DFT results

Q: What does DFT (PBE) give for Ba2BiInS5 (space group Cmc2_1, #36)?
A: The volume is 28.1 Å³ per atom.
Experimentally, it has a volume of 27.36 Å³/atom (293 K, diffraction).

Task: estimate the r2SCAN+rVV10 result for VMoSe2S2 (space group P-6m2).
Answer: plasma energy 0.74 eV, RMS Fermi velocity 1.51 ×10⁵ m/s, ρ_0 × λ 153 ×10⁻¹⁶ Ω m², minimum unscreened plasma frequency 0.40 eV, ω_p,max 0.87 eV and ρλ product along the best axis 111 ×10⁻¹⁶ Ω m²

Q: What does HSE06 hybrid DFT give for the (100) surface of Zr6MoAg (space group C2/m) (9.3 Å film)?
A: The calculated energy gap is 0.00 eV.

Q: What does r2SCAN meta-GGA give for Sc6CoRh5 (space group Cmmm, #65)?
A: The average Bader volume of Sc is 10.2 Å³, the average Bader volume of Co is 19.0 Å³ and the average Bader volume of Rh is 23.3 Å³.

Task: estimate the DFT (PBEsol) result for L12 Mn3Sb (space group Pm-3m).
Answer: minority-spin electron-phonon coupling constant λ 0.44 and minority-spin transport electron-phonon coupling constant 0.43

Q: What does r2SCAN meta-GGA give for a dilute Ga dopant in TaW (space group Fd-3m, #227) (remark: it replaces Ta)?
A: The enthalpy of solution at saturation is 1.15 eV and the volume change is -2.4 Å³ per solute atom.

Q: What does r2SCAN + SOC give for Cr3Se2S2 (space group C2/m, #12)?
A: The magnetic anisotropy energy density is 0.058 MJ/m³, the anisotropy energy E_ani is 0.016 meV per magnetic atom, the anisotropy field is 0.16 T, the magnetic hardness parameter κ is 0.31, the upper limit of the energy product is 94 kJ/m³ and the μ₀M_spin is 0.88 T.

Task: estimate the HSE06 hybrid DFT result for InAl5As5Sb (space group Cm, #8) (uniaxial [010] strain of -0.8%).
Answer: volume 24.6 Å³ per atom

Task: estimate the RPA result for dicalcium cuprate (Ca2CuO3) (space group Immm, #71) (at the r2SCAN+U geometry) (remark: Reuss's bound; only a stand-in for this quantity).
Answer: bulk elastic modulus 118 GPa

Task: estimate the r2SCAN meta-GGA result for Ru2ZrIn (space group P4/mmm, #123).
Answer: V_zz(Ru) -5.87 ×10²¹ V/m², EFG asymmetry (Ru) 0.05, Ru NQCC (absolute value) 65.3 MHz, highest-frequency Ru NQR line 19.6 MHz, V_zz(Zr) -0.38 ×10²¹ V/m² and EFG asymmetry (Zr) 0.00

Q: What does r2SCAN+rVV10 give for the Y3Al5O12(110) (Ia-3d)/AlSb(110) (F-43m) interface?
A: The shortest interfacial contact distance is 1.76 Å.

Q: What does HSE06 hybrid DFT give for a nearest-neighbor F_O–F_O pair in sinoite (disilicon dinitride oxide)?
A: The metastable (1-/2-) charge transition level above the VBM is 3.95 eV and the metastable (1-/2-) charge transition level below the CBM is 2.66 eV.

Task: estimate the HSE06 hybrid DFT result for LuUF6 (space group Fm-3m).
Answer: calculated energy gap 2.19 eV

Task: estimate the r2SCAN+rVV10 result for Pt2RhTe6 (space group P-31m, #162).
Answer: Pt 5d partial density of states at the Fermi level per eV per Pt atom 0.075, Rh 4d partial density of states at the Fermi level per eV per Rh atom 0.11, Te 5s partial density of states at the Fermi level per eV per Te atom 0.009 and Te 5p partial density of states at the Fermi level per eV per Te atom 0.19

Q: What does r2SCAN+rVV10 give for SrZnSb2 (space group Pnma, #62)?
A: The (ρλ)_max (worst transport axis) is 383 ×10⁻¹⁶ Ω m².

Task: estimate the r2SCAN+rVV10 result for F-43m CuI(110) on P-4m2 InGaAs2(112) [zincblende (110)], fit 2 (remark: not checked against measurements).
Answer: valence band step from InGaAs2 to CuI 0.22 eV and conduction band step from InGaAs2 to CuI 1.52 eV

Task: estimate the HSE06 hybrid DFT result for Ni2GaO4 (space group Fd-3m).
Answer: calculated single-spin-channel band gap 4.96 eV

Task: estimate the r2SCAN meta-GGA result for Zr2Rh2Zn (space group Immm, #71).
Answer: ε_2^inter(0.5 eV) 52, ε_2^inter(0.75 eV) 39, ε_2^inter(1 eV) 37, ε_2^inter(1.25 eV) 32, ε_2^inter(1.5 eV) 24 and ε_2^inter(2 eV) 17

Q: What does r2SCAN meta-GGA give for BaZnAlSi2 (space group I-4m2, #119)?
A: The σ_abs/V for a small spherical nanoparticle in water at λ = 400–700 nm is 11 μm²/μm³ and the σ_abs/V for a small spherical nanoparticle in water at λ = 700–1350 nm is 5.6 μm²/μm³.

Task: estimate the r2SCAN+U shifted to the HSE06 gap result for Sr3CoRuO6 (space group C2/c, #15).
Answer: refractive index n (λ → ∞) 2.10, high-frequency dielectric constant 4.41, refractive index at a wavelength of 589 nm 2.24, Δn (long-wavelength limit) 0.141, optical birefringence at 589 nm 0.245 and threshold energy for direct absorption of 1 per micrometer 2.26 eV

Q: What does r2SCAN meta-GGA give for hexagonal PtPb(11-20) surface?
A: The work function φ is 4.32 eV.

Task: estimate the r2SCAN meta-GGA result for WOs (space group Pmma, #51).
Answer: net spin moment 0.00 μ_B/atom

Task: estimate the r2SCAN+rVV10 result for HfTiS4 (space group P2/m, #10).
Answer: per-axis rms displacement of Hf atoms from equilibrium at 0 K 0.035 Å, per-axis rms displacement of Ti atoms from equilibrium at 0 K 0.053 Å and per-axis rms displacement of S atoms from equilibrium at 0 K 0.049 Å

Q: What does r2SCAN meta-GGA give for Sr3Pd3Au (space group C2/m, #12)?
A: The plasma energy is 2.65 eV, the RMS Fermi velocity is 4.86 ×10⁵ m/s, the ρ_0 × λ is 36.8 ×10⁻¹⁶ Ω m², the minimum unscreened plasma frequency is 2.21 eV, the ω_p,max is 3.28 eV and the ρλ product along the best axis is 26.5 ×10⁻¹⁶ Ω m².

Task: estimate the r2SCAN with HSE06 band edges result for the point defect La_Ca in Ca3InP3 (space group Pnma, #62) (4c site at fractional coordinates (0.07, 0.25, 0.1), growth optimized for forming this defect).
Answer: formation energy E_f of the defect with charge +1 for a Fermi level at the top of the valence band -0.47 eV, formation energy E_f of the defect with charge 0 for a Fermi level at the top of the valence band 1.19 eV and formation energy E_f of the defect with charge -1 for a Fermi level at the top of the valence band 2.92 eV

Task: estimate the PBEsol+D3(BJ) result for C10H6Te2 (space group P-1) (at 0.5 GPa).
Answer: calculated minimum vertical band gap 2.077 eV

Q: What does r2SCAN meta-GGA give for Mg3RhGa (space group Cmcm, #63)?
A: The modulus of elasticity in shear is 38.8 GPa, the Young modulus is 99.8 GPa, the transverse contraction ratio is 0.29, the mass density is 4.55 g/cm3, the modulus of hydrostatic compression is 77.6 GPa and the A^U is 0.29.

Q: What does SevenNet-0 (machine-learned potential) give for BaSrSbBr (space group R3m, #160)?
A: The bulk elastic modulus is 24 GPa.

Task: estimate the HSE06 hybrid DFT result for Cs2Ac2SeS3 (space group Pm, #6).
Answer: calculated energy gap 3.40 eV

Task: estimate the r2SCAN+rVV10 shifted to the HSE06 gap result for Na2Mg(SO3)2·2H2O (space group P-1, #2).
Answer: threshold energy for direct absorption of 1 per micrometer 6.67 eV, calculated energy difference ΔE (absorption onset minus band gap) 0.03 eV, threshold energy for direct absorption of 10 per micrometer 6.97 eV, α at 589 nm (direct transitions only) 0.00 per μm and η_max of an ideal 0.5 μm thick solar cell (direct transitions only) 0.0 %

Q: What does r2SCAN meta-GGA give for CsPbGaF6 (space group P312)?
A: The nearest-neighbour Ga–F distance is 1.91 Å, the nearest-neighbour Pb–F distance is 2.45 Å and the nearest-neighbour Cs–F distance is 3.03 Å.

Task: estimate the r2SCAN+rVV10 result for Ag5Cl8 (space group C2/m, #12).
Answer: magnetization 0.078 T and spin polarisation at the Fermi level -34 %